Simulation summary

V₅Ru₄Ir [No. 123] | PET-OMat-S (machine-learned potential) | volume: 13.7 Å³ per atom
1T-Nb2CS2 [P-3m1] | r²SCAN+rVV10 | volume: 16.1 Å³ per atom; vs experimental value: volume = 15.82 Å³/atom (diffraction)
Nb₃AuGa₂ [No. 65] | r2SCAN | volume: 16.7 Å³ per atom
Mg2CdSe3 [Cc] | r2SCAN | volume: 27.0 Å³ per atom